Simulation summary

| Crystal | Space group | Case | Functional | Calculated band gap [eV] | experiment |
|---|---|---|---|---|---|
| tetragonal beta-Bi2O3 | - | - | DD-r²SCANH with spin-orbit coupling | 2.98 | band gap = 2.58 eV (β, tetragonal) |
| C | No. 227 | at 6 GPa | GW (G₀W₀@PBE) | 5.59 | C (diamond, Fd-3m) at ambient pressure: band gap = 5.5 eV (298 K) |
| cubic perovskite KMgH3 | - | - | HSE06 | 3.54 | - |
| PbPS3 | No. 14 | on the lattice of PbPSe3 | mBJ | 3.32 | unstrained PbPS3 (P21/c): band gap = 2.57 eV |
| ThGeO4 | I41/amd | - | HSE06 | 5.85 | - |
| TlHg2SbTe4 | P-3m1 | - | r²SCAN+rVV10 | 0.42 | - |
| AgRhF4 | No. 65 | - | HSE06 | 2.75 | - |
| Sr2(ClO4)4·5H2O | C2 | - | r²SCAN+rVV10 | 6.30 | - |
| ordered Cd0.5Zn0.5Te | No. 160 | +3.6% shear strain between [1-100] and [0001] | HSE06@PBE | 1.50 | - |
| zincblende AlAs | - | - | HSE06 | 2.12 | band gap = 2.15 eV (zinc blende, 300 K, indirect) |
| Hf2GeSiO8 | No. 160 | - | HSE06@PBE | 6.14 | - |
| Cs2ZnBr4 | No. 62 | - | HSE06 | 5.16 | - |
| Zr7Nb2 | No. 187 | - | optB86b-vdW | 0.00 | - |
| ordered Sn0.5Ge0.25Si0.25 | No. 156 | +0.75% biaxial strain in the (0001) plane | PBE | 0.00 | - |
| Ag2PbGeS4 | No. 40 | - | HSE06 | 2.52 | band gap = 1.68 eV (orthorhombic) |
| 3C-SiC | F-43m | - | HSE06 | 2.25 | band gap = 2.36 eV (3C, 298 K) |
| BaHfTe3 | No. 194 | - | HSEsol | 0.00 | - |
| Pb3STe2 | No. 164 | - | PBE0 | 1.33 | - |
| rocksalt SrTe | No. 225 | -0.8% biaxial strain in the (001) plane | GW (G₀W₀@PBE) | 2.73 | unstrained SrTe (Fm-3m): smallest direct gap = 3.6 eV (optical spectroscopy) |
| ZrSSe | P3m1 | - | GLLB-SC | 1.19 | ZrSSe (P-3m1): band gap = 1.46 eV (single crystal, n-type, approximate) |
| Li4ScTaO6 | No. 71 | - | GW (G₀W₀@r²SCAN) | 5.90 | - |
| La2(SO4)3 | C2/c | - | HSE06 | 7.42 | - |
| GaNbCl6 | No. 148 | - | HSE06 | 2.11 | - |
| BaBiS2F | No. 11 | - | HSE06 | 1.45 | - |
| TlSc2AsS2 | No. 164 | - | HSE06 | 0.81 | - |
| Cs2H17 | No. 143 | - | DD-r²SCANH with spin-orbit coupling | 5.80 | - |
| zinc-blende CdTe | F-43m | - | PBE+D3(BJ) | 0.84 | band gap = 1.44 eV (298 K) |
| RbNaAu2Te2 | No. 51 | - | r²SCAN+rVV10 | 0.41 | - |
| AlVSe4 | No. 5 | - | PBE | 0.29 | - |
| VMnRuGe | No. 216 | - | r2SCAN | 0.00 | - |
| zinc-blende CdS | F-43m | at 2 GPa | HSE06 | 1.95 | CdS (sphalerite, F-43m) at ambient pressure: band gap = 2.42 eV (298 K) |
| NaAlS2 | No. 122 | - | HSEsol | 4.72 | - |